Computed values

BeCl₆CrCs₂ in #11 by r2SCAN+rVV10 => largest atomic moment 3.41 μB, magnetisation 0.00 T, lead of parallel spins over the best other order -16 meV per magnetic atom
BaKSb in #216 by r2SCAN+rVV10 => density 3.60 g/cm³, energy above competing phases 67 meV/atom, cohesive energy 2.94 eV/atom
AlP–InP mixed crystal with 10% InP and Be impurities at a density of 10^19.34 cm⁻³ (growth conditions: 1000 °C, anion share 0.7) by r2SCAN => log10 of the holes per cm³ 19.18, acceptor level 0.0770 eV, log10 of the compensating charge per cm³ 17.91, supersaturation -0.000493 eV
arsenopyrite-type RuSbTe by optB86b-vdW => density 8.69 g/cm³, energy above competing phases -25 meV/atom [observed: density 8.87 g/cm³ (arsenopyrite type, 298 K, X-ray density)]
ilmenite-type BiNaO₃ by r2SCAN with independent particles and r2SCAN's gap, where absorption reaches 1 per μm (remark: by direct transitions alone, 0.36 eV above the indirect gap) => photon energy at which absorption reaches 1 per μm 2.08 eV
PtNiGe in Pm, +0.8% biaxial strain in the (010) plane by GGA-PBE => density of states within about 0.4 eV of the Fermi level 0.287 states/eV per atom, energy relative to the unstrained cell 0.248 meV/atom, mean in-plane stress, positive in tension 0.266 GPa
ordered Sn₀.₅Si₀.₅O₂ in #65, ε_[100] = +0.5%, uniaxial by GGA-PBE => static permittivity 13.8
NOP in #9 by HSE => net moment 0.00 μB per atom
rock-salt CHf by r²SCAN => resistivity at 300 K 13.1 μΩ cm [observed: resistivity 45 μΩ cm (rock salt)]
FeLiMoO₄ in #74 by r2SCAN+U => energy of formation -1.94 eV per atom
BKO₄Si in #216, temperature: 300 by PET-MAD, anharmonic (SCPH), static frequency at 300 K, on a structure that the potential relaxed and DFT didn't => static frequency of the lowest optical mode at Γ at 300 K by SCPH in a learned potential -60 cm⁻¹
SrTe₃ in #223 by r2SCAN+rVV10 => density 6.38 g/cm³, cohesive energy 3.11 eV/atom, states at Fermi level 0.979 per eV per atom
rutile-type O₂W by LDA+U => volume 10.8 Å³ per atom [observed: O2W (P21/c): volume 11.09 Å³/atom (diffraction)]
Ba₂CaO₆W in #148 by r²SCAN => energy of formation -3.07 eV per atom
antiperovskite Mn₃NSn by r²SCAN => volume 13.7 Å³ per atom
AgAsS₄Tl₂ in #70 by HSE => calculated least direct gap 2.15 eV
Ba₂O₆TeTl in #225 by r²SCAN => width of the clear window above the lowest plasmon 0.48 eV, width of the hyperbolic range of photon energy 0.00 eV, chroma C* 13, lightness L* 41, redness a* 12, yellowness b* 5
AlO₄V in #7 by r2SCAN+rVV10 => energy of formation -2.83 eV per atom
wurtzite MgS in P63mc by GGA-PBEsol (remark: without LO-TO splitting) => top optical phonon 337 cm⁻¹ [observed: MgS (Fm-3m): highest zone-centre phonon 240 cm⁻¹ (infrared spectroscopy)]
MnNiO₆Tl₂ in #146 by r2SCAN+U => mean electron mass 0.34 electron masses
F₄Fe in #14 by r2SCAN+U => magnetisation 0.00 T, lead of parallel spins over the best other order -15 meV per magnetic atom
Al₂C₂Nb₃W in #156 by GGA-PBEsol (remark: without LO-TO splitting) => top optical phonon 668 cm⁻¹
BRu₆Zr₂ in #225 by r²SCAN => density 10.28 g/cm³, cohesive energy 6.54 eV/atom, states at Fermi level 0.98 per eV per atom
LiZn6Al in Fm-3m by isotropic Eliashberg theory in PBEsol => superconducting temperature by isotropic Eliashberg theory 0.9 K